crystal & symmetry & case & functional & remark & result & lab value \\
\hline
monoclinic AgO₆TeTi & C2/c & at a temperature of 300 K & r²SCAN & - & lattice thermal conductivity 6.6 W/(m K); isotopically pure lattice thermal conductivity 6.6 W/(m K); lattice thermal conductivity in 100 nm grains 4.4 W/(m K); lattice thermal diffusivity 2.6 mm²/s; isochoric heat capacity 2.49 MJ/(m³ K); heat capacity weighted anharmonic linewidth percent of frequency 1.6 & - \\
orthorhombic Ba₂GeN₂ & Cmce & at a temperature of 300 K & r²SCAN & metallic, and in good metals electrons carry most of the heat; the lattice part leaves out scattering by electrons, so may be too high & lattice thermal conductivity (a) 1.5 W/(m K); lattice thermal conductivity (b) 1.2 W/(m K); lattice thermal conductivity (c) 1.1 W/(m K) & - \\
tetragonal BiLiSr & I4₁md & - & mBEEF & - & computed band gap 0.56 eV & - \\
tetragonal CrF₆K₂Mg & I4/mmm & - & HSE & - & sizes of the largest moments within atomic spheres (Cr) 3.14 μB & - \\
orthorhombic CuSnZr & Pnma & - & r²SCAN & - & elastic constant (C44) 68.6 GPa; elastic constant (C55) 73.9 GPa; elastic constant (C66) 77.9 GPa & - \\
Hg0.5625Mg0.4375S0.75Te0.25/Zn0.6875Mg0.3125Se0.625Te0.375 on InP(001) & - & - & HSE06+SOC & - & electron barrier from the first layer into the second 1.061 eV; hole barrier from the first layer into the second -0.140 eV; computed first layer's gap 1.201 eV; computed second layer's gap 2.122 eV & - \\
monoclinic GaLa₂N₃ & C2/c & hole self-trapping & r²SCAN & no self-trapped carrier was found & trapping energy 0.00 eV & - \\
La2Mn3FeSi4 & P-4m2 & - & r²SCAN & - & volume 17.9 Å³ per atom & - \\
α-Cu3V2O8 & P-1 & - & r²SCAN & - & energy above hull 7 meV/atom; density 4.50 g/cm³ & density = 4.5 g/cm³ (mcbirneyite, calculated from X-ray cell) \\
trigonal Bi₄Se₇Si & P3̄m1 & As interstitial & a hydrogen-like model (on r2SCAN+rVV10's band mass) & a hydrogen-like estimate & defect's donor level, below the conduction-band bottom 0.00 eV & - \\
tetragonal Ag₂AsKO₄ & I4̄2m & - & r²SCAN & - & electrons per atom (filled shells, K 3p) 6.0; band centre from the valence band top (filled shells, K 3p) -13.01 eV; electrons per atom (filled shells, Ag 4d) 9.9; band centre from the valence band top (filled shells, Ag 4d) -2.33 eV; electrons per atom (filled shells, As 4s) 0.5; band centre from the valence band top (filled shells, As 4s) -9.54 eV & - \\
monoclinic CH₄N₅Cl & Cc & - & r2SCAN+rVV10 & - & volume 11.4 Å³ per atom & volume = 12.11 Å³/atom (diffraction) \\